Ru5Pt (P-62m) | BEEF-vdW | V/N 14.2 Å³/atom
La3Rh4Si4 (Immm) | r²SCAN | V/N 19.6 Å³/atom
Sc3FeZn2 (P4/mmm) | r²SCAN | V/N 17.9 Å³/atom
NaBa4Sb3O12 (Im-3m) | HSEsol | V/N 13.8 Å³/atom; vs measured: volume = 14.18 Å³/atom (298 K, diffraction)
Ca3ZnAl3 (C2/m) | r²SCAN | V/N 25.4 Å³/atom
Rh2CdGe (Fm-3m) | r²SCAN | V/N 15.0 Å³/atom
Ba8Cr3N8 (C2/m) | r²SCAN | V/N 22.9 Å³/atom
Sr2Ca2Sb2Se (I4/mmm) | HSE06 | V/N 34.9 Å³/atom